In experiments on Al2O3 (R-3c), the band gap is 8.8 eV. HSE06 gives sapphire (aluminum oxide) a computed band gap Eg of 8.16 eV. When BP (F-43m) is measured, the band gap is 2.0 eV (adamantine, 300 K). HSE06@PBE gives c-boron phosphide a computed band gap Eg of 1.96 eV. As measured, unstrained SrS (face-centred cubic, Fm-3m) has a band gap of 4.3 eV. HSE06@PBE predicts that NaCl-type strontium sulphide (+1% uniaxial strain along [001]) has a computed band gap Eg of 3.48 eV. HSE06 gives Mo₂Sc₃Rb₅S₁₀ [C2/m, no. 12] a computed band gap Eg of 2.36 eV. PBE gives Ni2PdPt [I4/mmm] a computed band gap Eg of 0.00 eV. HSE06 gives NaPF6 [Cmc21] a computed band gap Eg of 9.93 eV. When unstrained BN (zinc blende, F-43m) is measured, the band gap is 6.36 eV (8 K, luminescence excitation spectroscopy). PBE gives boron nitride [F4̄3m, no. 216] (+1% biaxial strain in the (111) plane) a computed band gap Eg of 4.49 eV. r²SCAN gives OsB [P-6m2] a computed band gap Eg of 0.00 eV. In experiments on unstrained CuAl (C2/m), the band gap is 0 eV (metallic, no gap). LDA predicts that CuAl [P6̄m2, no. 187] (on the lattice of CoCu) has a computed band gap Eg of 0.00 eV. HSE06@PBE gives W4S3Se5 [P3m1] (P3m1 order with 25% unlike pairs) a computed band gap Eg of 1.02 eV. HSE06 gives DySbOSe₂ [Pmn2₁, no. 31] (remark: 4f levels left out) a computed band gap Eg of 0.19 eV. HSE06 gives HgCdSe₂ [P3m1, no. 156] (+0.5% biaxial strain in the (0001) plane) a computed band gap Eg of 0.58 eV.